Calculated properties

Sr₂PdPt₄Ge₃ (strontium palladium platinum germanide) (space group P4̄m2)
functional: DFT (r2SCAN)
Ge 4p orbital occupancy per atom: 3.0
E_F-referenced center of mass of the occupied Ge 4p partial DOS: -3.82 eV

NbRh₃(111) (Pm3̄m)/ZnPdF₆(011̄2) (R3̄) stack
functional: r2SCAN+rVV10
smallest cross-interface atomic separation: 1.87 Å
dipole potential step across the interface: -2.61 eV

MgV₆Ge₆ (magnesium vanadium germanide) (space group P6/mmm)
functional: DFT (r2SCAN)
average volume per atom: 15.2 Å³/atom

Nb₁₀Si₆C(101̄1) slab (space group P3̄1m), Nb termination above NbSi
functional: DFT (r2SCAN)
work function Φ: 3.72 eV

InₓGa₁₋ₓSe (x = 0.25) (space group R3m), random substitutional alloy
functional: r2SCAN+rVV10
average NN distance d(In–In): 2.74 Å
average In–Ga bond length: 2.59 Å
average In–Se bond length: 2.63 Å
average NN distance d(Ga–Ga): 2.45 Å
average Ga–Se bond length: 2.46 Å

Ho₅O₄(TeO₃)₂Cl₃ (space group C2/m)
functional: DFT (r2SCAN)
hole effective mass along b: 0.75 mₑ
m_h* normal to the bc plane: 16 mₑ

Np₂BrF₆ (space group C2/m)
functional: r2SCAN+U
opposite-spin valence band edge below the VBM: 1.38 eV
opposite-spin CBM relative to the overall CBM: 2.62 eV

SrLaSi4 (space group I-4m2)
functional: DFT (PBEsol)
out-of-plane (c-axis) ρλ product: 24.48 10⁻¹⁶ Ω m²

Ta-Ni-Pd compound Ta₂NiPd₆ (space group Fmmm)
functional: DFT (r2SCAN)
plasma energy: 3.03 eV
Fermi-surface rms average of v_F: 2.74 ×10⁵ m/s
ρ_0λ product: 16.3 ×10⁻¹⁶ Ω m²
minimum unscreened plasma frequency: 2.51 eV
largest principal plasma frequency: 3.44 eV
resistivity scaling figure of merit ρλ for the best axis: 12.6 ×10⁻¹⁶ Ω m²

La₄O₄Se₃ (space group Amm2)
functional: optB86b-vdW
average volume per atom: 20.8 Å³/atom
expt.: volume 21.02 Å³/atom (298 K, diffraction)

C12H15Cl3NO5P (space group P21)
functional: r2SCAN+rVV10
shortest C–H distance: 1.08 Å
shortest C–O distance: 1.22 Å
smallest carbon–carbon separation d_min: 1.33 Å
shortest C–N distance: 1.34 Å
shortest P–O distance: 1.47 Å
shortest C–Cl distance: 1.77 Å

Ca₂Ni₃GaSi₄ (calcium nickel gallium silicide) (space group P4̄m2)
functional: DFT (r2SCAN)
shortest Ni–Si distance: 2.30 Å
shortest Ga–Si distance: 2.45 Å
shortest Ca–Si distance: 3.01 Å